Computed values

Sr3Zn2Si3 in Cmcm by r2SCAN -> energy above hull (E_hull) 81 meV atom⁻¹, E_coh per atom 3.24 eV per atom, N(E_F) 0.50 per eV per atom, γ_band 9.52 mJ/(mol K²), ρ_calc 3.99 g/cm³
La3Ge3Br2 in C2/m by r2SCAN+rVV10 -> energy above hull (E_hull) 0.0 meV atom⁻¹, E_coh per atom 4.91 eV per atom, N(E_F) 0.27 per eV per atom, γ_band 5.04 mJ/(mol K²), ρ_calc 6.05 g/cm³
Ru2AuGa3 in P4/mmm by r2SCAN -> energy above hull (E_hull) 58 meV atom⁻¹, E_coh per atom 4.36 eV per atom, N(E_F) 0.26 per eV per atom, γ_band 3.66 mJ/(mol K²), ρ_calc 11.68 g/cm³, heat of formation with spin-orbit effects included -0.276 eV per atom
NbGe2 in Fddd by r2SCAN -> energy above hull (E_hull) 38 meV atom⁻¹, E_coh per atom 5.02 eV per atom, N(E_F) 0.34 per eV per atom, γ_band 2.40 mJ/(mol K²), ρ_calc 8.08 g/cm³ [experiment: NbGe2 (CrSi2 type, P6222): density = 8.2 g/cm³ (x-ray density); NbGe2 (P6222): Sommerfeld coefficient = 7.35 mJ/(mol K²) (by heat capacity, on a single crystal)]
MoCrPt6 in P4/mmm by r2SCAN -> energy above hull (E_hull) 25 meV atom⁻¹, E_coh per atom 5.70 eV per atom, N(E_F) 0.71 per eV per atom, γ_band 13.44 mJ/(mol K²), ρ_calc 18.12 g/cm³, heat of formation with spin-orbit effects included -0.289 eV per atom
WCr3B2 in Fmm2 by r2SCAN -> energy above hull (E_hull) 106 meV atom⁻¹, E_coh per atom 5.33 eV per atom, N(E_F) 0.73 per eV per atom, γ_band 10.26 mJ/(mol K²), ρ_calc 9.81 g/cm³, heat of formation with spin-orbit effects included -0.186 eV per atom
BaSr2CaAu in P4/mmm by r2SCAN -> energy above hull (E_hull) 27 meV atom⁻¹, E_coh per atom 2.58 eV per atom, N(E_F) 0.88 per eV per atom, γ_band 10.40 mJ/(mol K²), ρ_calc 3.96 g/cm³, heat of formation with spin-orbit effects included -0.358 eV per atom
Rb3KHg2F9 in P-3m1 by r2SCAN -> energy above hull (E_hull) 14 meV atom⁻¹, E_coh per atom 3.06 eV per atom, N(E_F) 0.19 per eV per atom, γ_band 6.8 mJ/(mol K²), ρ_calc 4.99 g/cm³, heat of formation with spin-orbit effects included -2.266 eV per atom
NpSbSe4 in C2/m by r2SCAN+rVV10 -> energy above hull (E_hull) 135 meV atom⁻¹, E_coh per atom 3.91 eV per atom, N(E_F) 0.47 per eV per atom, γ_band 6.66 mJ/(mol K²), ρ_calc 6.48 g/cm³, heat of formation with spin-orbit effects included -0.791 eV per atom
Ba7Pd4Pt in Cm by r2SCAN -> energy above hull (E_hull) 44 meV atom⁻¹, E_coh per atom 3.57 eV per atom, N(E_F) 0.51 per eV per atom, γ_band 14.3 mJ/(mol K²), ρ_calc 5.97 g/cm³, heat of formation with spin-orbit effects included -0.528 eV per atom
CaRhPdP2 in I-4m2 by r2SCAN -> energy above hull (E_hull) 63 meV atom⁻¹, E_coh per atom 4.64 eV per atom, N(E_F) 0.47 per eV per atom, γ_band 5.55 mJ/(mol K²), ρ_calc 6.45 g/cm³
KTlBi in C2/m by r2SCAN+rVV10 -> energy above hull (E_hull) 0.0 meV atom⁻¹, E_coh per atom 2.27 eV per atom, N(E_F) 0.40 per eV per atom, γ_band 2.85 mJ/(mol K²), ρ_calc 7.08 g/cm³, heat of formation with spin-orbit effects included -0.349 eV per atom
SrAgAuGa2 in Imm2 by r2SCAN -> energy above hull (E_hull) 27 meV atom⁻¹, E_coh per atom 3.24 eV per atom, N(E_F) 0.33 per eV per atom, γ_band 3.85 mJ/(mol K²), ρ_calc 8.10 g/cm³, heat of formation with spin-orbit effects included -0.493 eV per atom
Eu3NpO7 in P-1 by r2SCAN -> energy above hull (E_hull) 0.0 meV atom⁻¹, E_coh per atom 6.12 eV per atom, N(E_F) 0.90 per eV per atom, γ_band 23.4 mJ/(mol K²), ρ_calc 8.09 g/cm³
Ni5Ir4 in I4/mmm by r2SCAN -> energy above hull (E_hull) 34 meV atom⁻¹, E_coh per atom 5.74 eV per atom, N(E_F) 1.08 per eV per atom, γ_band 22.86 mJ/(mol K²), ρ_calc 15.89 g/cm³, heat of formation with spin-orbit effects included 0.004 eV per atom
NiAuIn2 in P-3m1 by r2SCAN -> energy above hull (E_hull) 31 meV atom⁻¹, E_coh per atom 3.44 eV per atom, N(E_F) 0.40 per eV per atom, γ_band 3.76 mJ/(mol K²), ρ_calc 10.24 g/cm³, heat of formation with spin-orbit effects included -0.231 eV per atom